Calculated properties

r2SCAN meta-GGA run on Al2SSi (I-42d) finished: isochoric molar heat capacity at 50 K = 13.6 J/(mol K), isochoric molar heat capacity at 100 K = 38.4 J/(mol K), isochoric molar heat capacity at 200 K = 71.2 J/(mol K), isochoric molar heat capacity at 298 K = 84.4 J/(mol K), isochoric molar heat capacity at 600 K = 95.6 J/(mol K), isochoric molar heat capacity at 1000 K = 98.0 J/(mol K)
r2SCAN meta-GGA run on Ge2K2O7Zr (C2/c) finished: isochoric molar heat capacity at 50 K = 49 J/(mol K), isochoric molar heat capacity at 100 K = 116 J/(mol K), isochoric molar heat capacity at 200 K = 192 J/(mol K), isochoric molar heat capacity at 298 K = 232 J/(mol K), isochoric molar heat capacity at 600 K = 276 J/(mol K), isochoric molar heat capacity at 1000 K = 290 J/(mol K)
r2SCAN+rVV10 run on CeLa3Na4S8 (R-3m) finished: isochoric molar heat capacity at 50 K = 107 J/(mol K), isochoric molar heat capacity at 100 K = 251 J/(mol K), isochoric molar heat capacity at 200 K = 350 J/(mol K), isochoric molar heat capacity at 298 K = 376 J/(mol K), isochoric molar heat capacity at 600 K = 394 J/(mol K), isochoric molar heat capacity at 1000 K = 397 J/(mol K)
r2SCAN+rVV10 run on Cs2Ni3Se4 (Fmmm) finished: isochoric molar heat capacity at 50 K = 86.4 J/(mol K), isochoric molar heat capacity at 100 K = 153.0 J/(mol K), isochoric molar heat capacity at 200 K = 199.8 J/(mol K), isochoric molar heat capacity at 298 K = 212.4 J/(mol K), isochoric molar heat capacity at 600 K = 221.4 J/(mol K), isochoric molar heat capacity at 1000 K = 223.2 J/(mol K)
r2SCAN+U run on Co2Si(P2O7)2 (C2/c) finished: isochoric molar heat capacity at 50 K = 46 J/(mol K), isochoric molar heat capacity at 100 K = 132 J/(mol K), isochoric molar heat capacity at 200 K = 252 J/(mol K), isochoric molar heat capacity at 298 K = 328 J/(mol K), isochoric molar heat capacity at 600 K = 443 J/(mol K), isochoric molar heat capacity at 1000 K = 489 J/(mol K)
r2SCAN meta-GGA run on hexagonal GeMn3 (P63/mmc) finished: isochoric molar heat capacity at 50 K = 22.0 J/(mol K), isochoric molar heat capacity at 100 K = 60.8 J/(mol K), isochoric molar heat capacity at 200 K = 86.8 J/(mol K), isochoric molar heat capacity at 298 K = 93.6 J/(mol K), isochoric molar heat capacity at 600 K = 98.4 J/(mol K)
r2SCAN meta-GGA run on Y3O3Se (R-3) finished: isochoric molar heat capacity at 50 K = 25.9 J/(mol K), isochoric molar heat capacity at 100 K = 72.8 J/(mol K), isochoric molar heat capacity at 200 K = 126.7 J/(mol K), isochoric molar heat capacity at 298 K = 148.4 J/(mol K), isochoric molar heat capacity at 600 K = 167.3 J/(mol K), isochoric molar heat capacity at 1000 K = 172.2 J/(mol K)
r2SCAN meta-GGA run on CaMg2O8P2 (P-3) finished: isochoric molar heat capacity at 50 K = 34 J/(mol K), isochoric molar heat capacity at 100 K = 88 J/(mol K), isochoric molar heat capacity at 200 K = 165 J/(mol K), isochoric molar heat capacity at 298 K = 213 J/(mol K), isochoric molar heat capacity at 600 K = 281 J/(mol K), isochoric molar heat capacity at 1000 K = 307 J/(mol K)
r2SCAN+rVV10 run on antifluorite rubidium telluride (Rb2Te) finished: isochoric molar heat capacity at 50 K = 54.9 J/(mol K), isochoric molar heat capacity at 100 K = 68.7 J/(mol K), isochoric molar heat capacity at 200 K = 73.2 J/(mol K), isochoric molar heat capacity at 298 K = 74.1 J/(mol K), isochoric molar heat capacity at 600 K = 74.7 J/(mol K), isochoric molar heat capacity at 1000 K = 74.7 J/(mol K)
r2SCAN meta-GGA run on In3Ru (P42/mnm) finished: isochoric molar heat capacity at 50 K = 40.8 J/(mol K), isochoric molar heat capacity at 100 K = 73.2 J/(mol K), isochoric molar heat capacity at 200 K = 91.6 J/(mol K), isochoric molar heat capacity at 298 K = 96.0 J/(mol K), isochoric molar heat capacity at 600 K = 98.8 J/(mol K), isochoric molar heat capacity at 1000 K = 99.6 J/(mol K); vs measured: heat capacity 100 J/(mol K) (single crystal, 300 K, specific heat)
r2SCAN+rVV10 run on ThNBr (P4/nmm) finished: isochoric molar heat capacity at 50 K = 23.4 J/(mol K), isochoric molar heat capacity at 100 K = 41.7 J/(mol K), isochoric molar heat capacity at 200 K = 57.3 J/(mol K), isochoric molar heat capacity at 298 K = 64.8 J/(mol K), isochoric molar heat capacity at 600 K = 71.7 J/(mol K), isochoric molar heat capacity at 1000 K = 73.8 J/(mol K)
r2SCAN meta-GGA run on Ag2F8Mg3 (C2/m) finished: isochoric molar heat capacity at 50 K = 60 J/(mol K), isochoric molar heat capacity at 100 K = 133 J/(mol K), isochoric molar heat capacity at 200 K = 233 J/(mol K), isochoric molar heat capacity at 298 K = 274 J/(mol K), isochoric molar heat capacity at 600 K = 311 J/(mol K), isochoric molar heat capacity at 1000 K = 318 J/(mol K)
r2SCAN meta-GGA run on orthorhombic zirconium(IV) nitride (Zr3N4) finished: isochoric molar heat capacity at 50 K = 17.5 J/(mol K), isochoric molar heat capacity at 100 K = 51.1 J/(mol K), isochoric molar heat capacity at 200 K = 102.2 J/(mol K), isochoric molar heat capacity at 298 K = 131.6 J/(mol K), isochoric molar heat capacity at 600 K = 161.0 J/(mol K), isochoric molar heat capacity at 1000 K = 169.4 J/(mol K)
r2SCAN+rVV10 run on ordered Hf0.5Zr0.5S2 (C2/m) finished: isochoric molar heat capacity at 50 K = 15.6 J/(mol K), isochoric molar heat capacity at 100 K = 36.9 J/(mol K), isochoric molar heat capacity at 200 K = 60.0 J/(mol K), isochoric molar heat capacity at 298 K = 67.5 J/(mol K), isochoric molar heat capacity at 600 K = 72.9 J/(mol K), isochoric molar heat capacity at 1000 K = 74.1 J/(mol K)
r2SCAN meta-GGA run on fcc cobalt (Co) finished: isochoric molar heat capacity at 50 K = 3.2 J/(mol K), isochoric molar heat capacity at 100 K = 12.5 J/(mol K), isochoric molar heat capacity at 200 K = 20.6 J/(mol K), isochoric molar heat capacity at 298 K = 22.8 J/(mol K), isochoric molar heat capacity at 600 K = 24.4 J/(mol K), isochoric molar heat capacity at 1000 K = 24.7 J/(mol K); vs measured: Co (α): heat capacity 24.8 J/(mol K) (298 K)
r2SCAN+rVV10 run on PbZrO3 (PZO) (R-3) finished: isochoric molar heat capacity at 50 K = 26.0 J/(mol K), isochoric molar heat capacity at 100 K = 51.0 J/(mol K), isochoric molar heat capacity at 200 K = 85.0 J/(mol K), isochoric molar heat capacity at 298 K = 102.0 J/(mol K), isochoric molar heat capacity at 600 K = 118.0 J/(mol K), isochoric molar heat capacity at 1000 K = 122.0 J/(mol K)
r2SCAN+U run on Ni(NO3)3 (Ima2) finished: isochoric molar heat capacity at 50 K = 53 J/(mol K), isochoric molar heat capacity at 100 K = 108 J/(mol K), isochoric molar heat capacity at 200 K = 161 J/(mol K), isochoric molar heat capacity at 298 K = 199 J/(mol K), isochoric molar heat capacity at 600 K = 266 J/(mol K), isochoric molar heat capacity at 1000 K = 299 J/(mol K)
r2SCAN meta-GGA run on Cu2GaInO4 (P-3m1) finished: isochoric molar heat capacity at 50 K = 35.2 J/(mol K), isochoric molar heat capacity at 100 K = 74.4 J/(mol K), isochoric molar heat capacity at 200 K = 128.8 J/(mol K), isochoric molar heat capacity at 298 K = 157.6 J/(mol K), isochoric molar heat capacity at 600 K = 187.2 J/(mol K), isochoric molar heat capacity at 1000 K = 194.4 J/(mol K)
r2SCAN meta-GGA run on Bi4CaO9 (P2/c) finished: isochoric molar heat capacity at 50 K = 69 J/(mol K), isochoric molar heat capacity at 100 K = 146 J/(mol K), isochoric molar heat capacity at 200 K = 242 J/(mol K), isochoric molar heat capacity at 298 K = 288 J/(mol K), isochoric molar heat capacity at 600 K = 332 J/(mol K), isochoric molar heat capacity at 1000 K = 343 J/(mol K)
r2SCAN meta-GGA run on B82-Zr2Al (P63/mmc) finished: isochoric molar heat capacity at 50 K = 18.9 J/(mol K), isochoric molar heat capacity at 100 K = 44.4 J/(mol K), isochoric molar heat capacity at 200 K = 63.9 J/(mol K), isochoric molar heat capacity at 298 K = 69.6 J/(mol K), isochoric molar heat capacity at 600 K = 73.5 J/(mol K), isochoric molar heat capacity at 1000 K = 74.4 J/(mol K)
r2SCAN meta-GGA run on CaGeO6Se (P-31c) finished: isochoric molar heat capacity at 50 K = 15.3 J/(mol K), isochoric molar heat capacity at 100 K = 51.3 J/(mol K), isochoric molar heat capacity at 200 K = 115.2 J/(mol K), isochoric molar heat capacity at 298 K = 156.6 J/(mol K), isochoric molar heat capacity at 600 K = 202.5 J/(mol K), isochoric molar heat capacity at 1000 K = 216.0 J/(mol K)
r2SCAN meta-GGA run on LiBaPO4 (lithium barium phosphate) (P31c) finished: isochoric molar heat capacity at 50 K = 28.7 J/(mol K), isochoric molar heat capacity at 100 K = 58.1 J/(mol K), isochoric molar heat capacity at 200 K = 95.9 J/(mol K), isochoric molar heat capacity at 298 K = 119.7 J/(mol K), isochoric molar heat capacity at 600 K = 154.0 J/(mol K), isochoric molar heat capacity at 1000 K = 165.9 J/(mol K)
r2SCAN meta-GGA run on As4Si3 (P-43m) finished: isochoric molar heat capacity at 50 K = 38.5 J/(mol K), isochoric molar heat capacity at 100 K = 84.7 J/(mol K), isochoric molar heat capacity at 200 K = 135.1 J/(mol K), isochoric molar heat capacity at 298 K = 154.0 J/(mol K), isochoric molar heat capacity at 600 K = 168.7 J/(mol K), isochoric molar heat capacity at 1000 K = 172.2 J/(mol K)
r2SCAN+rVV10 run on CrO6Pd2 (P-1) finished: isochoric molar heat capacity at 50 K = 18.9 J/(mol K), isochoric molar heat capacity at 100 K = 49.5 J/(mol K), isochoric molar heat capacity at 200 K = 118.8 J/(mol K), isochoric molar heat capacity at 298 K = 162.0 J/(mol K), isochoric molar heat capacity at 600 K = 205.2 J/(mol K), isochoric molar heat capacity at 1000 K = 216.9 J/(mol K)